DFT results

## Cs2KSbBr6 (P2_1/c, #14)
r²SCAN+rVV10 results
energy above hull: 26 meV/atom
cohesive energy: 2.94 eV/atom
density: 3.87 g/cm³
formation energy with spin-orbit coupling: -1.514 eV/atom

## ZrCuPS (P3m1, #156)
HSE results
computed band gap: 0.54 eV

## MgZn2(AsO4)2 (P21/c)
r²SCAN results
rms displacement at 298 K (Mg, a): 0.083 Å
rms displacement at 298 K (Mg, b): 0.083 Å
rms displacement at 298 K (Mg, c): 0.092 Å
rms displacement at 298 K (Zn, a): 0.091 Å
rms displacement at 298 K (Zn, b): 0.088 Å
rms displacement at 298 K (Zn, c): 0.093 Å

## KMnBr4 (P-1)
r²SCAN+U+rVV10 results
hole mass (at 6° from b): 1.6 m_e
hole mass (at 15° from the normal to the ab plane): 5.1 m_e
hole mass (at 5° from the normal to the bc plane): 17 m_e

## Ba3Fe3NbSi2O14 (P321, #150), T = 600 K
r²SCAN+U results
median free path (heat carriers): 10 nm
median speed (heat carriers): 2.5 km/s
median lifetime (heat carriers): 3.6 ps

## BaZnAg3 (I4mm, #107)
PET-OMat-S (machine-learned potential) results
bulk modulus: 47 GPa

## CdHOBr (P6_3mc, #186), under biaxial strain of +4.5% in the (0001) plane, other dimensions fixed
SevenNet-0+D3(BJ) (machine-learned potential) results
energy relative to the unstrained cell: 21.49 meV/atom
mean in-plane stress, positive in tension: 4.230 GPa

## Ca3Al2P4 (C2/c, #15), P antisite on the Al site (P_Al)
HSE results
remark: further charges may be stable
transition level above valence band (+2/0): 0.79 eV
transition level below conduction band (+2/0): 1.14 eV
transition level above valence band (0/-2): 1.44 eV
transition level below conduction band (0/-2): 0.49 eV

## Cu2BeGeS4 (I-42m, #121), neutral S monovacancy (V_S), S-rich
r²SCAN results
formation energy: 2.29 eV

## SrLa2PtO6 (P2_1/c, #14)
r²SCAN results
gap slope with pressure: 18.1 meV/GPa
computed gap slope with log volume: -2.49 eV
computed least direct gap slope with log volume: -2.69 eV
hydrostatic bulk modulus: 138 GPa

## Hf2WPd (P4/mmm, #123), uniaxial [110] strain of +1.5%
HSE results
lowest optical phonon at the zone centre (negative if imaginary): 84.30 cm⁻¹

## pyrochlore Ca2Ru2O7, double counting: fixed, bands: pbesol, kelvin: 600
PBEsol+DMFT at 600 K with a fixed double counting results
magnetic ions' share of the states at the poorer edge of the gap by DMFT, taken as 0 if there is no gap or a wide band sets it: 0.00 %

## Ti2Co (I4/mmm, #139), uniaxial [110] strain of +1.2%
HSE03 results
volume: 14.9 Å³ per atom
experiment: unstrained Ti2Co (Fd-3m): volume 12.70 Å³/atom (diffraction)

## a-O-In-Ga-Zn (14.3 at.% In, 14.3 at.% Ga and 14.3 at.% Zn, balance O), Se-for-Ga substitution (Se_Ga)
HSE results
remark: this method failed its lab check; a learned potential made the glass; often metastable
standard deviation over sites of the transition level above valence band (+1/0): 0.41 eV

## Ba2Pt6SiB (R-3m, #166)
r²SCAN results
remark: metallic, and in good metals electrons carry most of the heat
bulk over shear modulus: 6.03
longitudinal sound speed: 3.46 km/s
transverse sound speed: 1.27 km/s
mean sound speed: 1.45 km/s
Debye temperature: 161 K
minimum lattice thermal conductivity: 0.47 W/(m K)

## LiBaCeTe3 (Cmcm, #63)
r²SCAN+rVV10 results
mean electron effective mass: 0.63 electron masses